Computed values

We ran LDA on beta-cristobalite silica (I-42d, No. 122) (at 2 GPa) and found that its harmonic mean of the directional hole effective masses is 7.161 m0.
We ran r²SCAN on hexagonal LaPtCu (P-62m, No. 189) and found that its E_form is -0.77 eV/atom.
When orthorhombic LaThPbSb (Pmm2, No. 25) is calculated with GGA-PBEsol, the E_form is -0.75 eV/atom.
We ran r²SCAN on monoclinic Ca2TiReO6 (P21/m, No. 11) and found that its ρ is 5.96 g/cm3, its energy above the convex hull of competing phases is 6 meV per atom and its energy of cohesion is 6.23 eV/atom.
We ran MACE-MPA-0 (machine-learned potential) on alpha-tin (+3% biaxial strain in the (001) plane) and found that its atomic volume is 36.5 A^3/atom. Experiment gives unstrained Sn (Fd-3m) a volume of 34.19 Å³/atom (diffraction).
We ran PW91 on hexagonal titanium monoselenide (P-6m2, No. 187) (on the lattice of TiS) and found that its computed VBM–CBM gap is 0.00 eV.
We ran GFN1-xTB (tight binding) on silver (at 6 GPa) and found that its atomic volume is 18.0 A^3/atom. When Ag (Fm-3m) at ambient pressure is measured, the volume is 16.87 Å³/atom (diffraction).
When L10 AuCu (P4/mmm, No. 123) (at 3 GPa) is calculated with GGA-PBEsol, the lattice parameter along the a axis is 2.810 Å, the unit-cell edge length c is 3.540 Å, the ρ is 15.47 g/cm3, the ⟨dNN⟩ is 2.661 Å, the smallest first-neighbour distance of gold is 2.661 Å and the maximum distance from Au to its first-shell neighbors is 2.810 Å. Experimentally, AuCu (tetra-auricupride, P4/mmm) at ambient pressure has a density of 15.03 g/cm³. Experimentally, AuCu (P4/mmm) at ambient pressure has a = 2.8, c = 3.67 Å (X-ray diffraction).
When cubic RuPtAgTi (F-43m, No. 216) is calculated with GGA-PBEsol, the lowest q = 0 optical phonon frequency ν_opt (minus sign if imaginary) is 131.9 1/cm.
We ran r2SCAN+rVV10 on trigonal lithium hexafluorohafnate (P-31m, No. 162) and found that its bulk modulus is 71 GPa.
We ran r²SCAN on tetragonal lanthanum oxytelluride (I4/mmm, No. 139) (temperature: 300) and found that its four-phonon scattering rate of heat-carrying phonons normalized to their total rate at 300 K (Boltzmann equation, r2SCAN functional) is 13 % and its cutoff MFP giving half of the total lattice thermal conductivity at 300 K by the BTE with the r2SCAN meta-GGA is 25.3 nm.
We ran HSE on monoclinic Rb2NbVO6 (P21/m, No. 11) and found that its computed VBM–CBM gap is 4.77 eV.
When monoclinic ThAsTe (P21/c, No. 14) is calculated with GGA-PBE, the ρ is 8.66 g/cm3, the energy above the convex hull of competing phases is 13 meV per atom, the energy of cohesion is 5.06 eV/atom and the DOS(EF) is 0.20 per eV per atom.
We ran LDA on cubic RhAl3 (Pm-3m, No. 221) and found that its DOS within ~0.2 eV of EF is 0.311 states/eV per atom, its Voigt–Reuss–Hill shear modulus is 51.93 GPa, its Young's modulus (Voigt–Reuss–Hill average) is 140.0 GPa, its elastic modulus C11 is 224.3 GPa, its elastic modulus C12 is 118.3 GPa and its elastic modulus C44 is 51.22 GPa.
When a sheet of molybdenum diselenide (+1.2% uniaxial strain in its plane, at right angles to a shortest lattice vector) is calculated with SevenNet-0 (machine-learned potential), the strain-induced change in total energy is 0.900 meV per atom and the uniaxial stress (tension positive) is 0.759 N/m.
We ran r2SCAN+rVV10 on AuSn2Sb2 (Aea2) (1 + 1 superlattice) (remark: doubtful: it includes the strain energy of another functional's geometry) and found that its E_form is 0.08 eV/atom.
When a sheet of 3R-molybdenum disulfide (2 layers) is calculated with r2SCAN+D3(BJ), the cleaving energy is 0.46 J m⁻².
We ran r²SCAN on monoclinic Ra2FeGeO6 (P21, No. 4) and found that its maximum magnetic moment on an individual atom is 2.73 μ_B, its magnetization is 0.00 T and its energy gain of the FM state over the most stable alternative spin configuration is -26 meV per magnetic atom.
When Lu (P63/mmc) is calculated with GGA-PBEsol, the elastic modulus C13 is 23.48 GPa, the elastic modulus C33 is 100.1 GPa, the elastic modulus C44 is 34.34 GPa, the Poisson's ratio (Hill) is 0.215, the vL (polycrystal) is 3.043 km/s and the isotropic aggregate VS is 1.834 km/s. When Lu (P63/mmc) is measured, the C13 is 28.1 GPa (hcp, single crystal, 147.4 K), the C33 is 81.83 GPa (hcp, single crystal, 198 K), the C44 is 26.8 GPa (295 K, measured values compiled by Hearmon), the Poisson's ratio is 0.261 (298 K), the longitudinal speed of sound is 2.765 km/s (293 K) and the transverse speed of sound is 1.574 km/s (293 K).
When NaCl-type lanthanum antimonide (-3% biaxial strain in the (001) plane) is calculated with PBE+D3, the avg. Fermi velocity vF is 4.942 10⁵ m/s, the Drude plasma energy ħω_p averaged over directions is 1.804 eV, the bare in-plane plasma frequency ωp,ab is 1.835 eV, the intraband plasma frequency ωp (E ∥ c) is 1.740 eV, the directionally averaged resistivity–mean free path product is 81.38 10⁻¹⁶ Ω m² and the ρλ perpendicular to the c-axis is 79.25 10⁻¹⁶ Ω m².
When rhombohedral CsTaI6 (R-3, No. 148) is calculated with r²SCAN, the computed VBM–CBM gap is 1.39 eV.
When monoclinic AlWO4 (C2/m, No. 12) is calculated with r2SCANh, the total magnetic moment per atom is 0.00 Bohr magnetons per atom.
We ran r²SCAN on orthorhombic W2MoMn3B4 (Amm2, No. 38) and found that its total magnetic moment per atom is 0.00 Bohr magnetons per atom.
When Co2MnSn (Fm-3m) is calculated with r²SCAN, the ρ is 9.19 g/cm3, the energy of cohesion is 4.12 eV/atom and the DOS(EF) is 0.38 per eV per atom.